Simulation summary

## Au₃Al in P6̄m2, #187
PBEsol results
mean atomic volume: 16.7 Å³/atom

## Na₂Ni₃O₅ in P1̄, #2
HSE06 results
mean atomic volume: 9.5 Å³/atom

## Lu₂MgS₄ in Pnma, #62
HSE06 results
mean atomic volume: 23.6 Å³/atom
measured: Lu2MgS4 (Fd-3m): volume 23.44 Å³/atom (diffraction)

## calcium pyroantimonate in C2/m, #12
r2SCAN results
mean atomic volume: 16.1 Å³/atom
measured: Ca2Sb2O7 (Fd-3m): volume 12.27 Å³/atom (diffraction)

## ZnBeS2 in P3m1
r2SCAN results
mean atomic volume: 17.0 Å³/atom

## ordered Mg₀.₅Cd₀.₂₅Zn₀.₂₅O in P4̄m2, #115
TM results
mean atomic volume: 12.9 Å³/atom

## Li4Ba2SrP4 in Immm
r2SCAN results
mean atomic volume: 21.5 Å³/atom

## LiAlTa₂WO₁₀ in P4̄2₁m, #113
r2SCAN results
mean atomic volume: 10.9 Å³/atom